Calculated properties

- MoRh (P4/mmm): r²SCAN isotropic aggregate V_P 6.608 km s⁻¹, S-wave velocity of the polycrystalline material 3.682 km s⁻¹, elastic Debye temperature θ_D 500.1 K
- La2Zr2S7 (Fd-3m): SevenNet-0 (machine-learned potential) isotropic aggregate V_P 5.065 km s⁻¹, S-wave velocity of the polycrystalline material 2.416 km s⁻¹, elastic Debye temperature θ_D 276.5 K
- Cu2MoWO7 (P-1): GGA-PBEsol isotropic aggregate V_P 4.092 km s⁻¹, S-wave velocity of the polycrystalline material 1.947 km s⁻¹, elastic Debye temperature θ_D 284.7 K
- LuNi2 Laves phase, lattice parameters set to PuNi2 values: MACE-MPA-0 (machine-learned potential) isotropic aggregate V_P 4.014 km s⁻¹, S-wave velocity of the polycrystalline material 2.090 km s⁻¹, elastic Debye temperature θ_D 281.6 K [expt.: unstrained LuNi2 (F-43m): Debye temperature = 278 K (polycrystal, calorimetric, Cp/T against T² below 4 K)]
- Cr4AgCdSe8 (F-43m): PET-OMat-S (machine-learned potential) isotropic aggregate V_P 4.054 km s⁻¹, S-wave velocity of the polycrystalline material 1.936 km s⁻¹, elastic Debye temperature θ_D 229.9 K
- Ga2B2N2SbAs (Cm): GGA-PBEsol isotropic aggregate V_P 6.286 km s⁻¹, S-wave velocity of the polycrystalline material 3.673 km s⁻¹, elastic Debye temperature θ_D 505.8 K
- V2MoIr (Fm-3m): PET-OMat-S (machine-learned potential) isotropic aggregate V_P 5.658 km s⁻¹, S-wave velocity of the polycrystalline material 2.886 km s⁻¹, elastic Debye temperature θ_D 398.4 K
- CaBr2Cl2 (P-1): GGA-PBEsol isotropic aggregate V_P 2.561 km s⁻¹, S-wave velocity of the polycrystalline material 1.361 km s⁻¹, elastic Debye temperature θ_D 147.8 K
- MgPt6Cu (Fm-3m): PET-OMAD-S (machine-learned potential) isotropic aggregate V_P 4.176 km s⁻¹, S-wave velocity of the polycrystalline material 2.095 km s⁻¹, elastic Debye temperature θ_D 286.6 K
- SrMn2Ge2 (Fmmm): GGA-PBEsol (remark: doubtful: it relaxed to a cell whose proportions differ from the given one's by over 8%) isotropic aggregate V_P 4.819 km s⁻¹, S-wave velocity of the polycrystalline material 2.917 km s⁻¹, elastic Debye temperature θ_D 365.8 K [expt.: SrMn2Ge2 (I4/mmm): Debye temperature = 346 K (polycrystal, calorimetric, linear Cp/T vs T^2 fit below 4 K)]
- Mg4GeSe4S (Cm): GGA-PBEsol isotropic aggregate V_P 5.388 km s⁻¹, S-wave velocity of the polycrystalline material 3.174 km s⁻¹, elastic Debye temperature θ_D 385.4 K
- Ti6ZnGa (Pm-3): PET-OMat-S (machine-learned potential) isotropic aggregate V_P 6.108 km s⁻¹, S-wave velocity of the polycrystalline material 3.511 km s⁻¹, elastic Debye temperature θ_D 458.4 K
- Rb2Li2ZnCdSe4 (C222): GGA-PBEsol isotropic aggregate V_P 3.212 km s⁻¹, S-wave velocity of the polycrystalline material 1.840 km s⁻¹, elastic Debye temperature θ_D 208.3 K
- Zr5TiZn2In4 (I4/mmm): GGA-PBEsol isotropic aggregate V_P 4.790 km s⁻¹, S-wave velocity of the polycrystalline material 2.614 km s⁻¹, elastic Debye temperature θ_D 321.9 K
- PbMg2CdTeSSe2 (P1): GGA-PBEsol isotropic aggregate V_P 3.043 km s⁻¹, S-wave velocity of the polycrystalline material 1.450 km s⁻¹, elastic Debye temperature θ_D 158.5 K
- In6P4SbAs (Cm): PET-MAD-S 1.6+D3(BJ) (machine-learned potential) isotropic aggregate V_P 4.317 km s⁻¹, S-wave velocity of the polycrystalline material 2.271 km s⁻¹, elastic Debye temperature θ_D 251.5 K
- HfZr2Nb6Mo3 (Cmmm): r²SCAN isotropic aggregate V_P 4.865 km s⁻¹, S-wave velocity of the polycrystalline material 2.184 km s⁻¹, elastic Debye temperature θ_D 277.4 K
- Ti6Al2InN3 (C2/m): GGA-PBEsol isotropic aggregate V_P 7.513 km s⁻¹, S-wave velocity of the polycrystalline material 4.412 km s⁻¹, elastic Debye temperature θ_D 614.2 K
- Ti3Zn2CuGa6 (C2/m): GGA-PBEsol isotropic aggregate V_P 5.608 km s⁻¹, S-wave velocity of the polycrystalline material 3.307 km s⁻¹, elastic Debye temperature θ_D 448.4 K
- LiTiRhPb (F-43m), lattice parameters set to LiZrRhPb values: PET-OMat-S (machine-learned potential) isotropic aggregate V_P 3.717 km s⁻¹, S-wave velocity of the polycrystalline material 1.787 km s⁻¹, elastic Debye temperature θ_D 229.6 K
- RuZn7 (Fm-3m): PET-OMat-S (machine-learned potential) isotropic aggregate V_P 4.396 km s⁻¹, S-wave velocity of the polycrystalline material 2.270 km s⁻¹, elastic Debye temperature θ_D 311.0 K